Computed values

Within r2SCAN+rVV10, BiIn (space group I4/m) is found to have a calculated density of 9.06 g/cm³.

RhSe3Y4 (space group Cmmm) was studied in DFT-r2SCAN, where its Rh-site V_zz equals -6.60 ×10²¹ V/m² and its quadrupole asymmetry parameter for rhodium equals 0.06.

Within DFT-r2SCAN, BaBiClO2 (space group Cmcm) (T = 600 K) is found to have a 100 × F_cubic/F_harmonic at classical thermal displacements of 24, a percentage of the inverse lifetime of heat-carrying phonons due to four-phonon collisions of 15 and a percentage of lattice thermal conductivity from wave-like tunnelling of 10.

BaDyFe4O7 (space group P1) was studied in r2SCAN+U and HSE06, where its peak electromechanical coupling k² of the shear thickness mode equals 16.4 %, its maximum e_31,f equals 1.95 C m⁻² and its max. energy harvesting FoM equals 19.2 GPa.

GeS (space group Pmma) was studied in HSE06+D3(BJ), where its calculated smallest direct gap equals 0.906 eV. Experimentally, GeS (Pnma) has a smallest direct gap of 1.59 eV (single crystal, 295 K, photoreflectance).

Ba(OH)2·H2O (space group Pmc2_1) was studied in r2SCAN+rVV10, where its shear modulus of elasticity equals 18.2 GPa, its E-modulus equals 47.9 GPa, its negative ratio of transverse to axial strain equals 0.32, its calculated density equals 3.79 g/cm³, its bulk modulus of elasticity equals 39.5 GPa and its universal anisotropic index equals 1.1. As measured, Ba(OH)2(H2O) (phase not stated) has a density of 3.743 g/cm³ (powder, relative density).

Within r2SCAN+rVV10, a randomly mixed alloy of Sn(Se0.924O0.076)2 (space group P-3m1) is found to have a ΔH_mix of 28.0 meV/atom, an Ω (regular solution model) of 0.600 eV per shared site, a calculated density of 5.74 g/cm³ and an excess volume relative to Vegard's law of 2.6 %.

C8H16HgMnN12S8 (space group I-4) was studied in DFT-HSE06, where its calculated E_g (direct) equals 3.94 eV and its bandgap calculated with spin–orbit coupling (SOC) equals 3.88 eV.

Within DFT-r2SCAN, a (013)-oriented surface of Ca2Pd2Zn (space group Immm) is found to have a workfunction of 3.22 eV.

B2O10Pb4S (space group P2_1/c) was studied in DFT-r2SCAN, where its cohesion energy equals 5.04 eV atom⁻¹.

Within DFT-PBEsol, WP4 (space group C2/m) is found to have a V/N of 16.1 A^3/atom.

P-type transport in double perovskite AlO6Sr2Ta (space group Fm-3m) was studied in r2SCAN with spin–orbit coupling, where its absolute Seebeck coefficient S(T = 900 K) at doping level N = 1e+18 cm⁻³ equals 840 uV/K, its absolute Seebeck coefficient S(T = 900 K) at doping level N = 1e+19 cm⁻³ equals 642 uV/K, its absolute Seebeck coefficient S(T = 900 K) at doping level N = 1e+20 cm⁻³ equals 444 uV/K and its absolute Seebeck coefficient S(T = 900 K) at doping level N = 1e+21 cm⁻³ equals 247 uV/K.

Within DFT-PBEsol, Ga4Ni3Sr2Zn (space group P-4m2) (remark: without LO-TO splitting) is found to have an ω_max(Γ) of 217 cm-1.

LaInBi3 (space group P21/m) was studied in r2SCAN+rVV10, where its spectral extent of optical hyperbolicity equals 0.00 eV and its average interband contribution to Im(ε) in the 800–2500 nm range equals 46.

Na7O6Sb (space group R3) was studied in DFT-r2SCAN, where its V/N equals 12.9 A^3/atom.

Within r2SCAN+rVV10, α-TiNBr (space group Pmmn) is found to have a shear modulus of elasticity of 35 GPa and an E-modulus of 86 GPa.

Within PBEsol with spin–orbit coupling, SeTh (space group Fm-3m) is found to have a dimensionless electron–phonon coupling (EPC) strength λ of 0.34, a share of the total EPC constant due to the three lowest-frequency phonon branches of 88 %, a SC transition temperature (Tc) of 0.00 K, an anisotropic superconducting transition temperature of 0.00 K, an electronic specific heat coefficient γ including electron-phonon enhancement of 4.5 mJ/(K² mol of formula units) and an electronic density of states N(E_F) for both spin directions of 0.71 per eV per atom. When it is measured, the superconducting temperature is 1.7 K.

FeO4V (space group I-4) was studied in r2SCAN+U, where its Bader volume averaged over Fe sites equals 10.1 Å^3, its Bader volume averaged over V sites equals 7.7 Å^3 and its Bader volume averaged over O sites equals 19.3 Å^3.

AuOZr2 (space group Cmcm) was studied in DFT-r2SCAN, where its real part of the relative permittivity at 633 nm equals -3.0 and its ε″(633 nm) equals 22.

CuF12Ni3Rb2 (space group R-3m) was studied in DFT-HSE06, where its calculated band gap in one spin channel equals 5.78 eV.

As4Ca3Cd2 (space group C2/m) (fixed Ca3Cd2P4 cell) was studied in PET-OMat-S (machine-learned potential), where its wavenumber of the lowest-lying optical phonon at the Brillouin zone centre (negative if imaginary) equals 57.97 cm-1.

Within DFT-r2SCAN, Ba2Sr2Au (space group P4/mmm) is found to have a reflectance dip wavelength of 480 nm and a reflectance at the local minimum of the reflection spectrum of 48 %.

Within r2SCAN+SOC, a (110)-oriented surface of Nb3Ti (space group Fm-3m) (thickness t = 13.8 Å) is found to have a surface energy per unit area of 2.09 J m⁻².

Within r2SCAN+rVV10, BaBi2 (space group P2_1/m) is found to have a Drude plasma frequency for E ∥ a of 1.34 eV, a Drude plasma frequency for E ∥ b of 1.89 eV, an intraband plasma frequency for c-axis polarisation of 0.96 eV and a highest Drude plasma frequency along any direction of 1.89 eV.

Within DFT-PBEsol, CMoN2Nb2 (space group Amm2) is found to have a shear modulus of elasticity of 234 GPa and an E-modulus of 574 GPa.

Ru2Ta (space group P6_422) (4 GPa) was studied in PET-MAD-S 1.6 (machine-learned potential), where its V/N equals 15.1 A^3/atom.

Cs3F6Tm (space group P-1) was studied in DFT-HSE06 (remark: 4f levels left out), where its calculated band gap equals 8.18 eV.

Cd5Cl12Sr (space group C2/m) was studied in r2SCAN+rVV10, where its nearest-neighbour Cd–Cl distance equals 2.63 Å and its nearest-neighbour Sr–Cl distance equals 2.86 Å.

V4W5Mo (space group P4/mmm) was studied in DFT-r2SCAN, where its interband imaginary permittivity ε″ at 3 eV equals 21 and its interband imaginary permittivity ε″ at 5 eV equals 25.

BaSb2O6 (space group P-31m) was studied in derived from the study of a defect (r2SCAN, against HSE06's band edges), and from the study of self-trapping (r2SCAN, with the carrier's self-interaction removed), where its reaction energy for replacement of a hole by a proton equals -1.39 eV.

CoSi (space group P21/c) was studied in DFT-r2SCAN, where its colour parameter L* equals 74, its color coordinate a* equals 1, its yellowness (b*) equals 3 and its C* value in CIELAB color space equals 3.

Within DFT-HSE06, SrPd2Ga (space group R-3m) is found to have a wavenumber of the lowest-lying optical phonon at the Brillouin zone centre (negative if imaginary) of 74.58 cm-1.